First-principles data

wurtzite zinc monoxide by PBEsol+D3 -> volume 11.6 Å³ per atom; vs experiment: volume 11.90 Å³/atom (293 K, diffraction)
C24H15F6O8PSe8 (P-1) by rVV10 -> volume 11.9 Å³ per atom
Ga1 Pd2 Sb1 (P2_1/c) by r2SCAN -> volume 17.9 Å³ per atom
KBBr3 (P21/c) by r2SCAN -> volume 28.8 Å³ per atom
Sr2Ag6InGa (C2/m) by r2SCAN -> volume 24.7 Å³ per atom
Ba1 Ca3 O13 Sr1 V3 (P-3) by r²SCAN+U -> volume 14.7 Å³ per atom
NbAu2 (I4/mmm) by PBEsol -> volume 17.1 Å³ per atom; vs experiment: NbAu2 (P6/mmm): volume 16.89 Å³/atom (diffraction)
C12H8N2O4 (P-1) by HSE06+D3(BJ) -> volume 9.5 Å³ per atom; vs experiment: volume 9.78 Å³/atom (298 K, diffraction)
ordered LiIn0.5Al0.5Te2 (C2) by r²SCAN+rVV10 -> volume 31.2 Å³ per atom
Cs2H2SSe (Pm) by r2SCAN -> volume 32.8 Å³ per atom
Ge5 Pt3 Sr2 (Ibam) by r2SCAN -> volume 19.8 Å³ per atom
Ag9 Ca2 Sn1 (R-3m) by r2SCAN -> volume 20.9 Å³ per atom
Al1 Ga1 N1 P1 (R3m), -1% (0001) biaxial strain by MACE-MPA-0 (machine-learned potential) -> volume 15.7 Å³ per atom
Na1 P1 Rb2 (P6_3/mmc) by ωB97X -> volume 33.5 Å³ per atom
Ni1 P2 W1 (P6_3/mmc) by r2SCAN -> volume 13.4 Å³ per atom
La2 Mo1 N5 Ta1 (P2_1) by r2SCAN -> volume 14.3 Å³ per atom